Simulation summary

r2SCAN run on Ca2RhGa (P21/m) finished: n(Rh 4d) per atom summed over filled states = 8.8, centroid of the occupied Rh 4d PDOS (EF = 0) = -2.15 eV, n(Ga 4s) per atom summed over filled states = 1.5, centroid of the occupied Ga 4s PDOS (EF = 0) = -6.46 eV, n(Ga 4p) per atom summed over filled states = 2.7, centroid of the occupied Ga 4p PDOS (EF = 0) = -2.20 eV
LAK run on rhombohedral perovskite praseodymium aluminate finished: B0 = 202 GPa
PBEsol run on W4CrCo6Si (R-3m) finished: atomic volume = 11.8 Å³ per atom
BLYP+D3(BJ) run on α-lithium nitride, C(N) center, site fraction 1/8 finished: total spin moment ms of the cell = 1 Bohr magnetons, highest spin moment of any atom = 0.594 Bohr magnetons
r2SCAN+U shifted to the HSE06 gap run on CaV2O4 (P1, #1) finished: theoretical absorption threshold measured from the band-gap energy = 0.41 eV, direct absorption onset at α = 10 μm⁻¹ = 3.51 eV, direct absorption coefficient at 589 nm = 0.00 per μm, ideal PCE at 0.5 μm absorber thickness (direct transitions only) = 12.1 %
r2SCAN+rVV10 run on Ta2VTe6 (C2/m, #12) finished: relative change in magnetic moment per unit volumetric strain, (dM/M)/(dV/V) = 0.40, K = 27.7 GPa
r2SCANh run on Cu3CdTi4O12 (Im-3, #204) finished: atomic volume = 10.0 Å³ per atom; vs experiment: volume = 10.09 Å³/atom (diffraction)
r2SCAN run on Ca3Pd4Sb2 (C2/m) finished: main component Vzz of the EFG tensor at Sb = -7.45 ×10²¹ V/m², ηQ(Sb) = 0.21, abs(CQ) for Sb = 97.8 MHz, highest nuclear quadrupole resonance frequency of antimony = 29.1 MHz
PBEsol run on ScZrTc2 (Fm-3m, #225) finished: magnetic moment per atom = 0.00 μB/atom
r2SCAN with HSE06 band edges run on NaCdAs (Pnma), Na-site Ho, in the growth that favours it most (remark: further charges may be stable) finished: formation energy (EF = Eg/2) = 0.61 eV
PET-OMat-S (machine-learned potential) run on Cd3MnSe4 (R3m, #160) (remark: not the ground state) finished: ΔEf = -0.57 eV per atom
HSE06 + spin-orbit coupling run on GaAs1−xPx (x = 0.1875)–InxAl1−xP (x = 0.5) heterointerface, coherently strained to (001)-oriented GaAs finished: conduction-band offset (In0.5Al0.5P minus GaAs0.8125P0.1875) = 0.0448 eV, valence-band offset (GaAs0.8125P0.1875 minus In0.5Al0.5P) = 0.695 eV, theoretical band gap Eg of GaAs0.8125P0.1875 = 1.46 eV, theoretical band gap Eg of In0.5Al0.5P = 2.20 eV
r2SCAN run on Ca2ZnP2 (Cmc21, #36), for T = 300 K finished: a-axis lattice thermal conductivity of a single 100 nm grain = 3.0 W m⁻¹ K⁻¹, b-axis κph within one 100 nm crystallite = 1.3 W m⁻¹ K⁻¹, intragrain lattice thermal conductivity along c for a grain size of 100 nm = 2.0 W m⁻¹ K⁻¹
r2SCAN+rVV10 run on BaAuSb (P63/mmc, #194) finished: B0 = 53 GPa
r2SCAN+U run on MnP2O7 (P-1, #2) finished: me* (DOS) = 9.3 m_0, conduction band effective density of states Nc at 300 K = 7.1e+20 cm^-3, splitting between the lowest CB and the next like-spin CB = 0.00 eV, energy of the opposite-spin conduction band minimum above the CBM = 0.80 eV, hole effective mass = 4.8 m_0, hole density-of-states effective mass = 4.9 m_0
r2SCAN+rVV10 run on RbCd2ScBr8 (C2/m, #12) finished: energy above hull (E_hull) = 83 meV/atom, E_coh = 3.07 eV per atom, calculated density = 4.18 g/cc